r2SCAN shifted to the HSE06 gap run on α-neodymium(III) sulfide finished: n∞ = 2.64, high-frequency dielectric constant = 6.97, refractive index at a wavelength of 589 nm = 2.87, optical anisotropy Δn in the long-wavelength limit = 0.036, birefringence at 589 nm = 0.047, optical absorption edge at 1 μm⁻¹ (direct transitions only) = 2.32 eV; vs expt.: Nd2S3 (γ, Th3P4-defect structure, I-43d): electronic permittivity 7.1
r2SCAN run on TaMo2Cr (space group P4mm) finished: n(Ta 5d) per atom summed over filled states = 3.9, occupied Ta 5d band centre relative to EF = -2.43 eV, n(Mo 4d) per atom summed over filled states = 5.2, occupied Mo 4d band centre relative to EF = -2.62 eV, n(Cr 3d) per atom summed over filled states = 5.1, occupied Cr 3d band centre relative to EF = -1.86 eV
r2SCAN run on Sr4AlIrO8 (strontium aluminum iridium oxide) (space group P21/c) finished: V/N = 14.2 Å³ per atom
r2SCAN+rVV10 run on film of Ag(111) on MoSi2(001) finished: interfacial work of separation = 2.22 J m⁻², work of adhesion (limited to the metal's work of cohesion) = 2.22 J m⁻², wetting angle θ = 37 °, interface distance d_int = 2.15 Å
r2SCAN run on Co-Cu-In compound CoCu2In2 (space group P3m1) (remark: doubtful) finished: net magnetization = 0.29 μB/atom
LDA run on Li3RhO4 (lithium rhodium oxide) (space group Cmmm), -2% (010) biaxial strain finished: net magnetization = 0.00 μB/atom
r2SCAN run on Fe3NiP2 (iron nickel phosphide) (space group Pmc21) finished: average discharge voltage to a 0.05 V cutoff vs. Li metal = 0.73 V, lithium storage capacity with a lower cutoff voltage of 0.05 V = 558 mAh/g, relative volume change upon reaction with lithium down to 0.05 V = 148 %
HSE06+SOC run on BaAs2O6 (space group P-31m), conduction-band electrons finished: Seebeck coefficient α for a doping density of 1e+18/cm³ at room temperature = -395 μV/K, Seebeck coefficient α for a doping density of 1e+19/cm³ at room temperature = -205 μV/K, Seebeck coefficient α for a doping density of 1e+20/cm³ at room temperature = -65 μV/K
r2SCAN run on Hf2Zr4In3C3 (space group C2/c) finished: mean Bader atomic volume of hafnium = 14.6 Å³, mean Bader atomic volume of zirconium = 14.5 Å³, mean Bader atomic volume of indium = 28.8 Å³, mean Bader atomic volume of carbon = 14.7 Å³
r2SCAN+rVV10 run on C10H10Cl4MnN2 (space group C2/c) finished: net magnetization = 0.00 μB/atom
r2SCAN run on MgSnSe2 (space group R-3m) finished: formation enthalpy = -0.88 eV atom⁻¹
r2SCAN+rVV10 and HSE06 run on C6H12MnN8O2 (space group C2/c) finished: high-frequency dielectric constant = 2.77, phonon contribution to the static permittivity = 1.61, refractive index n = 1.67, birefringence δ = 0.332, electronic zero-frequency reflectivity R(0) = 0.062, electronic contribution to the polarizability = 24.3 Å³ per formula unit
r2SCAN+rVV10 run on Al(001) on YB6(111) (calcium hexaboride structure) finished: interfacial work of separation = 1.68 J m⁻², work of adhesion (limited to the metal's work of cohesion) = 1.68 J m⁻², wetting angle θ = 66 °, interface distance d_int = 1.77 Å
r2SCAN run on KAtF2 (space group R-3m) finished: in-plane electron effective mass m*ab = 1.1 m0, electron effective mass along [001] = 0.57 m0
r2SCAN run on Na3Sc2PaS6 (sodium scandium protactinium sulfide) (space group C2/m) finished: plasma frequency ωp = 1.18 eV, Fermi-surface rms average of vF = 1.61 ×10⁵ m/s, product of resistivity and mean free path = 63.6 ×10⁻¹⁶ Ω m², minimum plasma frequency = 0.32 eV, ωp,max = 1.44 eV, ρ × λ (best axis) = 43.3 ×10⁻¹⁶ Ω m²
r2SCAN run on rhombohedral lanthanum aluminate (space group R-3c), F-F pair (F_{O}–F_{O}) finished: lowest energy found at a separation of 3.57 Å relative to the nearest-neighbor pair (charge state +2) = -0.09 eV, lowest energy found at a separation of 4.03 Å relative to the nearest-neighbor pair (charge state +2) = -0.11 eV, lowest energy found at a separation of 4.56 Å relative to the nearest-neighbor pair (charge state +2) = -0.07 eV, lowest energy found at a separation of 4.74 Å relative to the nearest-neighbor pair (charge state +2) = -0.08 eV, lowest energy found at a separation of 4.93 Å relative to the nearest-neighbor pair (charge state +2) = -0.09 eV, lowest energy found at a separation of 5.36 Å relative to the nearest-neighbor pair (charge state +2) = -0.09 eV
r2SCAN run on LiYbS2 (lithium ytterbium sulfide) (space group R-3m) finished: plasma frequency ωp = 0.97 eV, Fermi-surface rms average of vF = 1.22 ×10⁵ m/s, product of resistivity and mean free path = 91.0 ×10⁻¹⁶ Ω m², minimum plasma frequency = 0.46 eV, ωp,max = 1.14 eV, ρ × λ (best axis) = 69.1 ×10⁻¹⁶ Ω m²
HSE06 run on Ni2Si(P2O7)2 (space group C2/c) finished: computed minimum direct energy gap = 5.75 eV
r2SCAN+rVV10 run on C5H9N3S (space group P-1) finished: me* = 2.40 m0
PBEsol run on Co2Si-type distrontium germanide finished: V/N = 32.5 Å³ per atom; vs expt.: volume 33.67 Å³/atom (diffraction)
r2SCAN run on Ti2CN (space group Cmc21) finished: density = 4.952 g cm⁻³, mean nearest-neighbour distance = 2.163 Å, lattice parameter a = 5.384 Å, unit-cell edge length b = 5.915 Å, unit cell dimension c = 5.128 Å, mean distance d_avg of the 6 nearest atoms from the Ti site = 2.175 Å
r2SCAN run on mawsonite (Cu6Fe2SnS8), +1.5% (001) biaxial strain (remark: not the ground state) finished: V/N = 18.2 Å³ per atom; vs expt.: unstrained Cu6Fe2SnS8 (P-4m2): volume 18.22 Å³/atom (diffraction)
r2SCAN run on CaCu2SnS4 (calcium copper tin sulfide) (space group I-42m) finished: shear modulus G = 14.5 GPa, Young's modulus E = 40.5 GPa, ν = 0.39, density = 3.87 g cm⁻³, B = 60.6 GPa, elastic anisotropy (universal index) = 0.93
HSE06 run on Mg7SiN6 (space group Ibam) finished: net magnetization = 0.00 μB/atom
r2SCAN run on Ba-Au-Al compound BaAu2Al (space group P63/mmc) finished: V/N = 25.8 Å³ per atom
r2SCAN run on LiBaHg2F8 (lithium barium mercury fluoride) (space group P-1) finished: mercury site moment = 0.16 μ_B
r2SCAN with HSE06 band edges run on SrGa2Si2O8 feldspar, Cr-on-Ga substitution, 8f (0.13, 0.07, 0.88) finished: no. of unpaired electrons for defect charge +3 = 0.00, no. of unpaired electrons for defect charge +2 = 1, no. of unpaired electrons for defect charge +1 = 2, no. of unpaired electrons for defect charge 0 = 3, no. of unpaired electrons for defect charge -1 = 4, no. of unpaired electrons for defect charge -2 = 3
r2SCAN+U shifted to the HSE06 gap run on Ba2VOF6 (space group Cc) finished: index of refraction for 589 nm light polarized perpendicular to the bc-plane = 1.59, nb(589 nm) = 1.60, n (E ∥ c, λ = 589 nm) = 1.76
PBEsol run on Ti2CoNiSi2 (space group R3m), +1% biaxial strain in the (0001) plane (remark: doubtful: the average over energy may be far from the value at the Fermi level itself, and can even change the other way) finished: density of states N(E) averaged over approximately EF ± 0.2 eV = 0.686 states/eV per atom
r2SCAN+rVV10 run on C12H9BrO (space group Cc) finished: principal component of the electric field gradient at the oxygen site = 17.6 ×10²¹ V/m², EFG asymmetry parameter η at the O site = 0.63, size of the O NMR quadrupolar coupling CQ = 10.9 MHz, max. NQR freq. (O) = 3.06 MHz, principal component of the electric field gradient at the bromine site = 73.9 ×10²¹ V/m², EFG asymmetry parameter η at the Br site = 0.09
MACE-MPA-0 (machine-learned potential) run on Li2TaNbO6 (space group Imm2) (remark: without LO-TO splitting) finished: ω_max(Γ) = 910 1/cm
r2SCAN+rVV10 with HSE06 band edges run on SrMg2Sb2 (strontium magnesium antimonide) (space group P-3m1), O-on-Sb substitution finished: emission FWHM at room temperature for hole capture in charge state 0 = 0.32 eV